Calculated properties

Sc2HfN3 (space group P-3m1) was studied in DFT (r2SCAN), where its mean density of states in a window of roughly ±0.4 eV centred on E_F equals 0.174 states/eV per atom.

Co4Al3Si (space group R3) was studied in DFT (LDA), where its calculated VBM–CBM gap equals 0.00 eV.

wurtzite zinc telluride (space group P6_3mc) (biaxially strained by +3% in the (11-20) plane) was studied in hybrid DFT (HSE06), where its calculated VBM–CBM gap equals 1.75 eV. Experiment gives ZnTe (P63mc) a band gap of 2.3 eV (nanostructure, micro-photoluminescence of single nanowires at room temperature).

Within r2SCAN+U shifted to the HSE06 gap, LiCuMn2O6 (space group Cm) is found to have a refractive index approximately perpendicular to (001) at a wavelength of 589 nm of 2.03, an index of refraction at 589 nm along a principal axis tilted 29° from b of 2.94 and a n(589 nm) at 29° from the a axis of 3.04.

Hg3SSeTe (space group Imm2) was studied in DFT (PBEsol) (remark: doubtful: it relaxed to a cell whose proportions differ from the given one's by over 8%), where its mean atomic volume equals 29.6 Å³/atom.

Within r2SCAN+rVV10, Na3PuSb2Se6 (space group C2/m) is found to have an electron effective mass at 10° from the c axis of 28 m_e and an electron effective mass along [010] of 37 m_e.

Within r2SCAN+rVV10 shifted to the HSE06 gap, SrSc2Se4 (space group Cmcm) is found to have a long-wavelength index of refraction of 2.71, an electronic part of the relative permittivity (ε_el) of 7.32, a n at 589 nm of 3.07, an optical birefringence (λ → ∞) of 0.055, a birefringence at 589 nm of 0.064 and a direct absorption onset at α = 1 μm⁻¹ of 2.01 eV.

Within r2SCAN with HSE06 band edges, a Vac_Mg center in Mg3Al2Si3O12 (space group Ia-3d) (in the growth limit that most favours this defect) (remark: further charges may be stable) is found to have a formation energy (E_F = E_g/2) of 0.37 eV.

Within DFT (r2SCAN), Al5C3N (space group P63mc) is found to have a shear modulus G of 124 GPa and a Young's modulus of 300 GPa.

The Vac_F–Vac_F complex in α-calcium difluoride was studied in DFT (r2SCAN), where its trap level E_t − E_v (+2/+1) equals 5.29 eV, its trap level E_t − E_v (+1/0) equals 6.41 eV and its trap level E_t − E_v (0/−1) equals 7.39 eV.

Within r2SCAN+rVV10, Zr4PTe5 (space group C2/m) is found to have an Im ε_inter at ħω = 3 eV of 8.3 and an Im ε_inter at ħω = 5 eV of 9.4.

Within DFT (r2SCAN), InGaN2 (space group Pmc2_1) is found to have a pressure shift rate of the highest-frequency vibrational mode of 5.6 cm-1/GPa, a mode Grüneisen parameter γ of the highest optical phonon of 1.40, a minimum of −∂ln ω_i/∂ln V over modes with ω_i ≥ 50 cm-1 of -0.8 and a modulus of volume elasticity of 165 GPa.

Within r2SCAN+rVV10, the (110) facet of BiScTe (space group P4/nmm) is found to have a surface energy per unit area of 0.58 J m⁻².

Y4CoRh3 (space group P4/mmm) was studied in DFT (r2SCAN), where its shear modulus G equals 42.9 GPa, its Young's modulus equals 113 GPa, its Poisson coefficient equals 0.32, its theoretical density equals 7.56 g cm⁻³, its bulk modulus (K) equals 104 GPa and its A^U equals 0.05.

Zn3B7O13F (space group R3c) was studied in DFT (r2SCAN), where its specific heat at constant volume at 298 K equals 0.647 J/(g K).

Within DFT (r2SCAN), Eu8In3 (space group P-1) is found to have a C11 of 41.3 GPa, a C12 of 14.3 GPa, a C13 of 13.0 GPa, a C22 of 41.6 GPa, a C23 of 14.3 GPa and a C33 of 44.9 GPa.